- YAlN₂ (#156): HSE06@PBE theoretical VBM–CBM gap 2.90 eV
- CuAu-ordered CuGaS2 (P-4m2): DFT-r2SCAN atomic volume 18.6 Å³ per atom; vs experimental value: CuGaS2 (I-42d): volume 18.72 Å³/atom (diffraction)
- B2 IrAl (Pm-3m): PET-OMAD-S (machine-learned potential) Voigt-Reuss-Hill Poisson ratio ν_VRH 0.285, isotropic aggregate VP 5.271 km s⁻¹, transverse sound velocity vt of the polycrystalline aggregate 2.888 km s⁻¹, Debye temperature from elastic wave velocities 404.1 K
- MgCd₅S₆ (#157), +1% uniaxial strain along [0001]: DFT-r2SCAN hole effective mass (harmonic mean over directions) 0.489 m_0, strain energy 0.442 meV per atom, applied uniaxial stress (σ > 0 for tension) 0.669 GPa
- NaInO₂ (#166), +3.6% biaxial strain in the (0001) plane, other dimensions held: AM05 strain energy 26.23 meV per atom, mean in-plane stress (negative in compression) 8.919 GPa
- RbHfS₂ (#194): r2SCAN+rVV10 atomic volume 22.8 Å³ per atom
- NaNbCl₆ (#146): r2SCAN+rVV10 atomic volume 26.3 Å³ per atom; vs experimental value: NaNbCl6 (P21/c): volume 26.04 Å³/atom (diffraction)
- BeP2O6 (C2): DFT-HSE06 theoretical minimum direct energy gap 8.42 eV
- anti-Ruddlesden-Popper Ca₄P₂O: r2SCAN+rVV10 atomic volume 21.4 Å³ per atom
- Tl₈Sm₇InSe₁₆ (#10), no spin: r2SCAN+rVV10 volumetric mass density 7.17 g/cc
- TaRuNiAl (#99): DFT-PBEsol lowest zone-center optical phonon frequency (negative if imaginary) 134.4 1/cm
- Pd2AgH2 (I4/mmm): DFT-PBEsol net spin moment 0.00 μB/atom